r²SCAN+rVV10 run on Cs3Sn2Cl7 (space group Fmm2, no. 42) finished: volume = 35.6 Å^3/atom
r²SCAN+D4 run on C2N2S (space group Cm, no. 8) finished: crystal density = 1.43 g/cm3, energy relative to competing phases = 668 meV per atom
PET-OMAD-S (machine-learned potential) run on antifluorite K2Te (remark: without LO-TO splitting) finished: highest-frequency Γ mode without LO–TO splitting = 109 1/cm
r²SCAN+U run on Li3Co2Fe2O8 (space group C2/m) finished: crystal density = 4.69 g/cm3, energy relative to competing phases = 67 meV per atom
r²SCAN+D4 run on AgI (space group Pc, no. 7) finished: enthalpy of formation = -0.24 eV/atom [experimental value: AgI (phase not stated): formation enthalpy -14.99 kcal/mol (calorimetry)]
DFT-PBEsol run on GaAs, [110], [001] shear strain component = +0.75% finished: effective mass of electrons = 0.02 m0 [experimental value: unstrained GaAs (F-43m): electron mass 0.067 m_e (bulk)]
DFT-r2SCAN run on TaON (space group P4/nmm) finished: crystal density = 9.99 g/cm3, energy relative to competing phases = 283 meV per atom, E_coh = 7.09 eV/atom
AM05 run on zinc-blende ZnSe (space group F-43m), at 1 GPa finished: volume = 22.1 Å^3/atom [experimental value: ZnSe (F-43m) at ambient pressure: volume 22.76 Å³/atom (diffraction)]
PET-OMat-S+D3(BJ) (machine-learned potential) run on zinc-blende CdTe (space group F-43m), -2% uniaxial strain along [111] finished: volume = 34.5 Å^3/atom [experimental value: unstrained CdTe (F-43m): volume 34.01 Å³/atom (diffraction)]
DFT-r2SCAN run on Ni3Co2Se5 (space group C2, no. 5) finished: largest site-resolved magnetic moment = 2.07 Bohr magnetons, μ_0M_s = 0.00 T, Fermi-level spin polarization magnitude = 42 %
DFT-r2SCAN run on CuTaS2 (space group P63/mmc, no. 194) finished: volume = 17.7 Å^3/atom
DFT-PBEsol run on fluorite CaF2, -1% (001) biaxial strain finished: computed band gap = 7.26 eV [experimental value: unstrained CaF2 (Fm-3m): band gap 11.8 eV (indirect)]
DFT-r2SCAN run on ScFeGe (space group P-62m, no. 189) finished: crystal density = 5.87 g/cm3, energy relative to competing phases = 23 meV per atom, E_coh = 4.76 eV/atom, density of states at the Fermi energy = 0.24 per eV per atom
r²SCAN+rVV10 run on CsMnTe2 (space group I-4m2, no. 119) finished: enthalpy of formation = -0.76 eV/atom
B3LYP run on Ga2AlN3 (space group P3m1, no. 156), under uniaxial strain of +1.5% in the [11-20] direction finished: computed direct band gap = 4.182 eV [experimental value: Ga2AlN3 (alloy, P63mc): band gap 4.09 eV (film, photoluminescence peak)]
r²SCAN+rVV10 run on La2O2(SO4) (space group C2/c, no. 15) finished: lowest optic-mode frequency ω_opt,min = 89 1/cm, highest phonon frequency at Γ with the non-analytical term correction = 1207 1/cm, total width of the hyperbolic bands = 488 1/cm, lowest IR-active phonon frequency = 89 1/cm
r²SCAN+rVV10 run on Gd4C2OF2 (space group P-3m1, no. 164) finished: crystal density = 8.15 g/cm3, E_coh = 6.36 eV/atom, density of states at the Fermi energy = 0.03 per eV per atom
PET-OMAD-S (machine-learned potential) run on Li2RhAl (space group F-43m, no. 216) finished: volume = 13.1 Å^3/atom [experimental value: volume 13.57 Å³/atom (diffraction)]
DFT-r2SCAN run on Sc3Mn2Si3 (space group Cmcm, no. 63) finished: enthalpy of formation = -0.72 eV/atom
MS2 run on SrIr2 (space group Fd-3m, no. 227) finished: electronic density of states near the Fermi level (within about 0.2 eV) = 0.998 states/eV per atom
DFT-PBE run on InAl2N2Sb (space group I-4m2, no. 119) finished: electronic density of states near the Fermi level (within about 0.2 eV) = 0.381 states/eV per atom
PET-OMat, anharmonic (SCPH), on a structure that the potential relaxed and DFT didn't run on ordered Mg0.5Cd0.5Ni3N (space group Fm-3m, no. 225), temperature: 300 finished: minimum static SCPH frequency in the supercell at 300 K with a machine-learning interatomic potential = 54 1/cm, static frequency of the softest cell-doubling mode at 300 K (SCPH, machine-learned potential) = 77 1/cm, static frequency of the lowest Γ-point optical phonon, if polar, at 300 K from SCPH with a machine-learned potential = 79 1/cm, SCPH anharmonicity score at 300 K computed with a machine-learned interatomic potential = 0.27, vibrational free energy F_vib at T = 300 K (SCPH, ML potential) = 4.0 meV per atom, minimum T with no imaginary phonon modes (SCPH + MLIP) = 0.0 K
PET-OMAD-S (machine-learned potential) run on LiScAl6 (space group Fm-3m) finished: polycrystalline shear modulus in the Voigt-Reuss-Hill approximation = 53.02 GPa, VRH Young's modulus = 127.6 GPa, maximum zone-centre vibrational frequency of the computational cell = 356.7 1/cm, formation energy referenced to the Pm-3m phases of ScAl3 and LiAl3 = -3.843 meV per atom, Poisson's ratio (Voigt–Reuss–Hill average) = 0.204, aggregate compressional wave velocity VP = 7.295 km s⁻¹
DFT-r2SCAN run on Ru3GaSiP (space group P212121) finished: crystal density = 8.86 g/cm3, energy relative to competing phases = 53 meV per atom, E_coh = 5.48 eV/atom
DFT-r2SCAN run on Cs3AgO (space group P63/mmc, no. 194) finished: crystal density = 4.27 g/cm3, energy relative to competing phases = 28 meV per atom, E_coh = 2.23 eV/atom
DFT-PBEsol run on galena (PbS), +1.5% (001) biaxial strain finished: frequency of the lowest Γ-point optical mode (negative values denote imaginary frequencies) = 31.60 1/cm
DFT-HSE06 run on CuZn2GaTe4 (space group I-4, no. 82) finished: computed Eg^dir = 1.46 eV, crystal density = 5.68 g/cm3
DFT-r2SCAN run on Na2PtAs2 (space group Cmcm, no. 63) finished: crystal density = 5.79 g/cm3, E_coh = 3.24 eV/atom, density of states at the Fermi energy = 0.238 per eV per atom
DFT-r2SCAN run on AcOsN2 (space group P4/mmm, no. 123) finished: net magnetic moment μ = 0.00 Bohr magnetons per atom
a hybrid's calculation of manganese's light (HSE06 ΔSCF on r²SCAN+U's structure, scaled to measurement) run on SrZnCl4 (space group I41/a, no. 88), ion: Mn2+ finished: photon energy of Mn(II) emission = 2.30 eV
DFT-PBEsol run on ordered Sc0.8In0.2N (space group I4/mmm, no. 139), under uniaxial strain of +2% in the [110] direction (remark: doubtful: the gap is so narrow that the bands may be crossed or inverted) finished: computed direct band gap = 0.098 eV
r²SCAN+U run on Cs2RbFeF6 (space group Fm-3m, no. 225) finished: crystal density = 4.40 g/cm3, energy relative to competing phases = -27 meV per atom